Simulation summary

Formula; Space group; System; Theory; Remark; Result; measured
Zr5Sc; P-62m; -; r²SCAN; -; bulk modulus K 88 GPa; -
Ag(111) on top of GdGaO3(100); -; -; r2SCAN+rVV10; this method failed a lab check: work of separation; separation work 0.967 J m-2; -
indium(I) selenide (In2Se); P-3m1; -; Boltzmann equation in r2SCAN+rVV10; -; average relative linewidth ⟨Γ/ω⟩ at 300 K from the r2SCAN phonon Boltzmann equation 6.00 %; -
GdTeCl; P4/nmm; -; r2SCAN+rVV10; -; "n(Gd 5d) per atom summed over filled states 1.8; n(Gd 4f) per atom summed over filled states 7.1; occupied Gd 4f band center relative to the valence band maximum -5.62 eV; n(Te 5s) per atom summed over filled states 1.7; occupied Te 5s band center relative to the valence band maximum -10.44 eV; n(Te 5p) per atom summed over filled states 4.5"; -
NbKSe2; P63/mmc; -; strained cells' levels (r2SCAN, without spin-orbit coupling); -; hole deformation potential Ξ_h 2.1 eV; -
GaTi4Ge7; C2; neutral Ga antisite on the Ge site (site 5 of 5), 48-atom host supercell; AM05; -; D(E) averaged from about 0.4 eV below to about 0.4 eV above E_F 0.306 states/eV per atom; -
TiMgB4(011); Pmmm; -; r²SCAN; -; specific surface energy 2.49 J m-2; -
rhombohedral cesium germanium triiodide; -; -; r2SCAN, of the electrons alone, at long wavelengths; -; "optical birefringence 0.024; index of refraction 2.596"; -
double perovskite TaScBa2O6; Fm-3m; -; AM05; -; theoretical minimum direct energy gap 2.999 eV; band gap 4.66 eV (powder, diffuse reflectance)
cadmium iodide (CdI2); P-3m1; at 300 kelvin; r2SCAN+rVV10; -; "phonon frequency below which 50% of the heat is carried 30 cm-1; phonon frequency below which 90% of the heat is carried 63 cm-1"; -
ScWRu2; P4/mmm; -; r²SCAN; -; highest-frequency Ru NQR line 13.9 MHz; -
Fe4ZrP2; P42/mnm; O dopant on a P site, 1 out of 8; r²SCAN; -; "D(E) averaged from about 0.4 eV below to about 0.4 eV above E_F 0.725 states/eV per atom; spin polarization around the Fermi energy -23.55 %; M_tot per cell 30.61 μB; largest local spin magnetic moment μ_spin 2.257 μB"; -